[HSE06, on the structure from r2SCAN, of the electrons alone, at long wavelengths] PbSb2O6 [P-31m, No. 162]: birefringence in HSE06 = 0.055, refractive index in HSE06 = 1.974; vs expt.: refractive index = 1.92 (at 589 nm, along c, immersion in Cargille liquids)
[HSE06, on the structure from r2SCAN, of the electrons alone, at long wavelengths] Ca4TiN4 [P-1]: birefringence in HSE06 = 0.066, refractive index in HSE06 = 2.294